DFT results

GaFe$_7$ in I4/mmm, #139
functional: r2SCAN meta-GGA
hull distance: 3 meV atom⁻¹
cohesive energy E$_c$: 4.50 eV/atom
density of states at the Fermi energy: 0.53 per eV per atom
unenhanced Sommerfeld coefficient γ: 10.00 mJ/(mol K²)
ρ$_{calc}$: 8.05 g/cm^3

PtCo$_2$W in Cmcm, #63
functional: PBEsol+DMFT
coefficient of the T-linear term in the electronic heat capacity: 5.488 mJ/(mol K²)

C$_4$H$_7$NO$_4$ in P2$_1$, #4
functional: r2SCAN+rVV10
phonon entropy S$_{ph}$(50 K): 16 J/(mol K)
phonon entropy S$_{ph}$(100 K): 50 J/(mol K)
phonon entropy S$_{ph}$(200 K): 109 J/(mol K)
phonon entropy S$_{ph}$(298 K): 160 J/(mol K)
phonon entropy S$_{ph}$(600 K): 293 J/(mol K)
phonon entropy S$_{ph}$(1000 K): 432 J/(mol K)

AlGa$_3$Ir$_4$La$_2$ in P-4m2, #115
functional: r2SCAN meta-GGA
hull distance: 17 meV atom⁻¹
cohesive energy E$_c$: 5.70 eV/atom
density of states at the Fermi energy: 0.40 per eV per atom
unenhanced Sommerfeld coefficient γ: 9.4 mJ/(mol K²)
ρ$_{calc}$: 11.27 g/cm^3
E$_{form}$ (SOC): -0.842 eV/atom

MoTaSe$_2$Te$_2$ in P3m1, #156, biaxial ε$_∥$ = -1.6%, (0001) plane
functional: PBEsol+DMFT
coefficient of the T-linear term in the electronic heat capacity: 11.052 mJ/(mol K²)

Bi$_3$La$_2$Ca in Immm, #71
functional: r2SCAN+rVV10
hull distance: 82 meV atom⁻¹
cohesive energy E$_c$: 4.15 eV/atom
density of states at the Fermi energy: 0.73 per eV per atom
unenhanced Sommerfeld coefficient γ: 10.32 mJ/(mol K²)
ρ$_{calc}$: 7.32 g/cm^3
E$_{form}$ (SOC): -1.134 eV/atom

YZnSi in P63/mmc
functional: r2SCAN meta-GGA
hull distance: 0.0 meV atom⁻¹
cohesive energy E$_c$: 4.15 eV/atom
density of states at the Fermi energy: 0.39 per eV per atom
unenhanced Sommerfeld coefficient γ: 2.73 mJ/(mol K²)
ρ$_{calc}$: 5.17 g/cm^3

Cr$_3$N$_2$ in R-3m, #166, uniaxially strained by -2.4% along [1-100], zero transverse strain
functional: PBEsol+DMFT
coefficient of the T-linear term in the electronic heat capacity: 12.245 mJ/(mol K²)

PdBi$_2$CaO$_6$ in R3, #146
functional: r2SCAN meta-GGA
phonon entropy S$_{ph}$(50 K): 27 J/(mol K)
phonon entropy S$_{ph}$(100 K): 75 J/(mol K)
phonon entropy S$_{ph}$(200 K): 168 J/(mol K)
phonon entropy S$_{ph}$(298 K): 243 J/(mol K)
phonon entropy S$_{ph}$(600 K): 399 J/(mol K)
phonon entropy S$_{ph}$(1000 K): 522 J/(mol K)

Pd$_5$Si in C2/m, #12
functional: r2SCAN meta-GGA
hull distance: 9 meV atom⁻¹
cohesive energy E$_c$: 4.60 eV/atom
density of states at the Fermi energy: 0.47 per eV per atom
unenhanced Sommerfeld coefficient γ: 6.72 mJ/(mol K²)
ρ$_{calc}$: 10.65 g/cm^3
experiment: Pd5Si (monoclinic, P21): density 10.76 g/cm³ (calculated from X-ray cell)

L21 CrCo$_2$Ge
functional: r2SCAN meta-GGA
hull distance: 0.0 meV atom⁻¹
cohesive energy E$_c$: 4.30 eV/atom
density of states at the Fermi energy: 0.49 per eV per atom
unenhanced Sommerfeld coefficient γ: 4.60 mJ/(mol K²)
ρ$_{calc}$: 8.75 g/cm^3

a-Ge$_{39}$Te$_{32}$Se$_{29}$ (at.%)
functional: r2SCAN+rVV10
remark: a learned potential made the glass
vibrational entropy at 300 K: 5.18 k_B per atom
ZPE: 24.2 meV atom⁻¹

Al$_2$CoIr$_2$MnZr$_2$ in P-4m2, #115
functional: PBEsol+DMFT
coefficient of the T-linear term in the electronic heat capacity: 13.624 mJ/(mol K²)

FeMg$_2$H$_6$ in Fm-3m, #225
functional: PET-OMAD-S (machine-learned potential)
frequency of the lowest Γ-point optical mode (negative values denote imaginary frequencies): 208.8 cm^-1
coefficient of linear expansion at 300 K averaged over the three principal axes: 26.91 10⁻⁶/K
Grüneisen parameter at 300 K: 2.182
constant-pressure heat capacity (Cp) at 300 K: 114.66 J/(mol K)
third-law entropy at 298.15 K: 95.40 J/(mol K)
experiment: linear thermal expansion coefficient 19.5 10⁻⁶/K (powder, 295 K, high-temperature X-ray diffraction)

LaAu2Al in Pnma
functional: r2SCAN meta-GGA
hull distance: 65 meV atom⁻¹
cohesive energy E$_c$: 4.38 eV/atom
density of states at the Fermi energy: 0.61 per eV per atom
unenhanced Sommerfeld coefficient γ: 5.72 mJ/(mol K²)
ρ$_{calc}$: 10.69 g/cm^3
E$_{form}$ (SOC): -0.812 eV/atom

ZrSe in Pnma, #62
functional: r2SCAN meta-GGA
Cv (T = 50 K): 11.8 J/(mol K)
Cv (T = 100 K): 31.4 J/(mol K)
Cv (T = 200 K): 44.0 J/(mol K)
Cv (T = 298 K): 47.2 J/(mol K)
Cv (T = 600 K): 49.2 J/(mol K)
Cv (T = 1000 K): 49.6 J/(mol K)

TiVC2 in P4/mmm
functional: DFT (PBEsol)
coefficient of linear expansion at 300 K averaged over the three principal axes: 6.515 10⁻⁶/K
Grüneisen parameter at 300 K: 1.851
constant-pressure heat capacity (Cp) at 300 K: 70.36 J/(mol K)
third-law entropy at 298.15 K: 53.32 J/(mol K)

Ca2Ni2P in C2/c
functional: r2SCAN meta-GGA
hull distance: 127 meV atom⁻¹
cohesive energy E$_c$: 3.96 eV/atom
density of states at the Fermi energy: 0.50 per eV per atom
unenhanced Sommerfeld coefficient γ: 5.95 mJ/(mol K²)
ρ$_{calc}$: 4.25 g/cm^3

Ga$_3$Ni$_4$Sr$_2$Si in P-4m2, #115
functional: r2SCAN meta-GGA
hull distance: 104 meV atom⁻¹
cohesive energy E$_c$: 3.94 eV/atom
density of states at the Fermi energy: 0.59 per eV per atom
unenhanced Sommerfeld coefficient γ: 13.9 mJ/(mol K²)
ρ$_{calc}$: 6.22 g/cm^3

rock-salt ThN in Fm-3m, #225
functional: r2SCAN, harmonic, at constant volume
r²SCAN-calculated harmonic lattice heat capacity C$_v$ at 298 K: 44.8 J/(mol K)
experiment: heat capacity 45.2 J/(mol K) (298 K)

RbKFe2Si2O8 in P21
functional: a learned potential, harmonic, on a structure that the potential relaxed and DFT didn't
MLIP ratio of the top to the bottom of the first phonon gap (1 if gapless): 1.05
zero-point energy from a machine-learned potential: 76.1 meV atom⁻¹
S$_{vib}$ (298 K, MLIP): 295 J/(mol K)

Al$_2$Ni$_2$La in Fddd, #70
functional: r2SCAN meta-GGA
hull distance: 76 meV atom⁻¹
cohesive energy E$_c$: 4.60 eV/atom
density of states at the Fermi energy: 0.63 per eV per atom
unenhanced Sommerfeld coefficient γ: 7.45 mJ/(mol K²)
ρ$_{calc}$: 5.73 g/cm^3

Al$_4$Cu$_5$Co in C2/m, #12
functional: PBEsol+DMFT
coefficient of the T-linear term in the electronic heat capacity: 20.81 mJ/(mol K²)

Sn$_2$Co$_5$Ti$_5$C$_3$ in I4/mmm, #139, double counting: fixed, bands: pbesol, kelvin: 600
functional: PBEsol+DMFT at 600 K with a fixed double counting
magnetic-ion character at the poorer band edge in DMFT, set to 0 if gapless or if a wide band determines the gap: 0.00 %
electronic heat capacity coefficient by DMFT: 78 mJ/(mol K²)